[r2SCAN meta-GGA] HfPdMnGa (F-43m, #216): cell volume per atom = 14.9 A^3/atom
[r2SCAN+rVV10] Pb15NiS48 (P1, #1): cell volume per atom = 25.5 A^3/atom
[r2SCAN meta-GGA] Zn2ZrGeN4 (Pm, #6): cell volume per atom = 11.8 A^3/atom
[r2SCAN+rVV10] TlV3O6(SeO3)2 (P63, #173): cell volume per atom = 13.5 A^3/atom [measured: volume 13.96 Å³/atom (296 K, diffraction)]
[r2SCAN meta-GGA] YbAcON (Pca21): cell volume per atom = 20.4 A^3/atom
[PET-OMAD-S+D3(BJ) (machine-learned potential)] InGaSb2 (P-4m2, #115), SL with (m, n) = (3, 3): cell volume per atom = 30.3 A^3/atom
[r2SCAN meta-GGA] HfZr2Pt3Ga3 (Amm2): cell volume per atom = 17.5 A^3/atom
[vdW-DF] La2NiAg (R3m): cell volume per atom = 29.4 A^3/atom
[r2SCAN meta-GGA] Pt8Te (I4/mmm, #139): cell volume per atom = 16.0 A^3/atom
[DFT-LDA] BaNiO3 (barium nickelate) (P63cm, #185): cell volume per atom = 12.5 A^3/atom [measured: BaNiO3 (P63mc): volume 13.20 Å³/atom (diffraction)]
[PET-OMAD-S (machine-learned potential)] Hf5Ga2C3 (R-3m, #166), under an applied pressure of 8 GPa: cell volume per atom = 14.5 A^3/atom
[r2SCAN meta-GGA] Gd3RhAu2In3 (P-62m, #189): cell volume per atom = 22.7 A^3/atom
[r2SCAN+rVV10] CrTeI (F-43m, #216): cell volume per atom = 29.8 A^3/atom
[r2SCAN meta-GGA] BaAg10Ga2 (Fmmm): cell volume per atom = 19.4 A^3/atom
[rev-vdW-DF2] Al2SeSCl2 (Pm, #6), uniaxial strain ε = +2.4% along [010]: cell volume per atom = 24.9 A^3/atom
[r2SCAN meta-GGA] Ba6CaMg (I4/mmm, #139): cell volume per atom = 57.6 A^3/atom